Simulation summary

Ba2NbO6Ru [I4/mmm] / r²SCAN / lattice constant a: 5.728 Å / lattice constant c: 8.113 Å / density: 7.043 g/cm³ / mean distance to the nearest neighbour: 2.178 Å
NaBaHgBi [F-43m] / HSE06 / lattice constant a: 8.153 Å / density: 6.984 g/cm³ / mean distance to the nearest neighbour: 3.530 Å / shortest distance from Ba to its first shell of neighbours: 3.530 Å / longest distance from Ba to its first shell of neighbours: 3.530 Å
Ag5Sr [F-43m] / r²SCAN / lattice constant a: 7.941 Å / density: 8.317 g/cm³ / mean distance to the nearest neighbour: 2.958 Å / shortest distance from Sr to its first shell of neighbours: 3.294 Å / longest distance from Sr to its first shell of neighbours: 3.438 Å; vs experiment: Ag5Sr (hexagonal, P6/mmm): density 8.16 g/cm³
cubic Laves phase Ir2Nd / vdW-DF2 / lattice constant a: 7.910 Å; vs experiment: a = 7.605 Å (C15 Cu2Mg type)
thallium vanadium sulfide [I-43m] / HSEsol / lattice constant a: 7.470 Å; vs experiment: a = 7.504 Å (diffraction)
BiGe2Sc3Te8 [Pm], +1% [010] uniaxial strain / r²SCAN+rVV10 / lattice constant a: 7.192 Å / lattice constant b: 4.176 Å / lattice constant c: 14.46 Å / density: 5.859 g/cm³ / mean distance to the nearest neighbour: 2.879 Å / shortest distance from Te to its first shell of neighbours: 2.793 Å
InGa7P5As3 [Pm] / r²SCAN / lattice constant a: 6.848 Å / lattice constant b: 3.951 Å / lattice constant c: 13.11 Å
Hg7S2Te5 [R3m] / r²SCAN / lattice constant a: 4.528 Å / lattice constant c: 77.58 Å / density: 7.616 g/cm³ / mean distance to the nearest neighbour: 2.727 Å / shortest distance from S to its first shell of neighbours: 2.560 Å / longest distance from S to its first shell of neighbours: 2.701 Å
β-cristobalite silica [I-42d] / PBEsol (remark: doubtful) / lattice constant a: 4.967 Å; vs experiment: a = 5.07, c = 7.17 Å (β-cristobalite)
Pt3Ta [P21/m] / r²SCAN+D3 / lattice constant a: 4.871 Å / lattice constant b: 5.540 Å / lattice constant c: 9.284 Å / cell angle β: 100.60 degrees
half-Heusler PtSnTi [F-43m] / r²SCAN / lattice constant a: 6.193 Å / density: 10.12 g/cm³ / mean distance to the nearest neighbour: 2.681 Å / mean distance from Sn to its 4 nearest neighbours: 2.681 Å; vs experiment: a = 6.16 Å (diffraction)
Al3CoNi [Imm2] / r²SCAN / lattice constant a: 2.761 Å / lattice constant b: 3.652 Å / lattice constant c: 12.77 Å / density: 5.122 g/cm³ / mean distance to the nearest neighbour: 2.398 Å / shortest distance from Co to its first shell of neighbours: 2.390 Å
Co2Mn3Ni5Pt2 [Pm], Pt-site Au (Au_Pt) (next to 4 Co, 4 Mn, 2 Ni and 2 Pt), substitution level 1/4 / PBEsol / lattice constant a: 5.135 Å / lattice constant b: 3.559 Å / lattice constant c: 8.090 Å / mean distance from the doped site to its 12 nearest neighbours: 2.616 Å / change in volume per atom: 1.129 %
C2SSiTi4 [P-6m2] / r²SCAN / lattice constant a: 3.128 Å / lattice constant c: 11.98 Å
Ca4PrO(BO3)3 [Cm] / PBEsol / lattice constant a: 8.110 Å / lattice constant b: 15.932 Å / lattice constant c: 3.599 Å / cell angle β: 101.34 degrees; vs experiment: a = 8.135, b = 16.067, c = 3.602 Å (295 K, powder XRD, on the paper's own axes)
Pd5Ti3 [P4/mmm], (110) in-plane biaxial strain of +1.6% / r²SCAN / lattice constant a: 3.281 Å / lattice constant c: 11.63 Å / density: 8.965 g/cm³ / mean distance to the nearest neighbour: 2.645 Å / shortest distance from Ti to its first shell of neighbours: 2.589 Å / longest distance from Ti to its first shell of neighbours: 3.281 Å; vs experiment: unstrained Pd5Ti3 (tetragonal tP8, P4/mmm): a = 3.263, c = 11.436 Å
zinc-blende InAs [F-43m] / r²SCAN0 / lattice constant a: 6.067 Å; vs experiment: a = 6.058 Å (298 K)
AgMnSnTe3 [P21/m] / PBEsol / lattice constant a: 7.961 Å / lattice constant b: 4.057 Å / lattice constant c: 9.750 Å / density: 7.396 g/cm³ / mean distance to the nearest neighbour: 2.822 Å / β of the conventional cell: 108.7 °
PdRuZr4 [P4/mmm] / r²SCAN / lattice constant a: 3.295 Å / lattice constant c: 10.78 Å / density: 8.118 g/cm³ / mean distance to the nearest neighbour: 2.865 Å
AuInNi2Sn4 [P-3m1], (11-20) in-plane biaxial strain of -0.5% / r²SCAN / lattice constant a: 4.228 Å / lattice constant c: 10.58 Å / density: 9.125 g/cm³ / mean distance to the nearest neighbour: 2.634 Å / shortest distance from In to its first shell of neighbours: 2.648 Å / longest distance from In to its first shell of neighbours: 2.648 Å
Cu5Ga7Sc [C2] / r²SCAN / lattice constant a: 10.05 Å / lattice constant b: 8.408 Å / lattice constant c: 5.125 Å
CrMo2W [P4/mmm], Cr-site Fe (Fe_Cr), substitution level 1/8 / r²SCAN (remark: doubtful: the cells may be in different spin or electronic states, so their differences needn't come from the stated change) / lattice constant a: 3.099 Å / lattice constant c: 6.162 Å / mean distance from the doped site to its 8 nearest neighbours: 2.662 Å / change in volume per atom: 0.405 %
N8Nb3TaZr4 [Amm2] / r²SCAN / lattice constant a: 5.527 Å / lattice constant b: 6.146 Å / lattice constant c: 10.66 Å
AsC2GaTi4 [P-6m2], Ti-site Ta (Ta_Ti) (site 2 of 2), substitution level 1/16 / r²SCAN / lattice constant a: 3.138 Å / lattice constant c: 12.66 Å / mean distance from the doped site to its 3 nearest neighbours: 2.147 Å / change in volume per atom: 0.265 %
Al5Ni3Pt2 [P2/m] / r²SCAN / lattice constant a: 6.513 Å / lattice constant b: 2.996 Å / lattice constant c: 6.575 Å / density: 9.076 g/cm³ / mean distance to the nearest neighbour: 2.516 Å / β of the conventional cell: 90.85 °
Cd2Se3Sn2Te [P4mm] / r²SCAN / lattice constant a: 4.217 Å / lattice constant c: 11.93 Å / density: 6.470 g/cm³ / mean distance to the nearest neighbour: 2.858 Å / mean distance from Se to its 6 nearest neighbours: 2.976 Å
Pb3Se2Sn3Te4 [C2/m], (010) in-plane biaxial strain of -3% / r²SCAN / lattice constant a: 19.02 Å / lattice constant b: 4.558 Å / lattice constant c: 8.740 Å / density: 7.432 g/cm³ / mean distance to the nearest neighbour: 3.046 Å / shortest distance from Se to its first shell of neighbours: 2.978 Å
Ag2BeSe3SiTe [P1] / PBEsol / lattice constant a: 5.831 Å / lattice constant b: 5.971 Å / lattice constant c: 6.674 Å / density: 5.554 g/cm³ / mean distance to the nearest neighbour: 2.361 Å
downeyite (selenium dioxide) / PBE+D3 / lattice constant a: 8.412 Å / lattice constant c: 5.138 Å; vs experiment: a = 8.36, c = 5.07 Å (downeyite)
CMgSeSn [C2] / r²SCAN / lattice constant a: 7.629 Å / lattice constant b: 11.45 Å / lattice constant c: 5.323 Å / density: 4.664 g/cm³ / mean distance to the nearest neighbour: 2.277 Å
ScHf2NbO8 [I-4] / r²SCAN / lattice constant a: 5.037 Å / lattice constant c: 10.39 Å
Mo2S8TaZr [P-6m2] / r²SCAN+D3(BJ) / lattice constant a: 3.302 Å / lattice constant c: 24.56 Å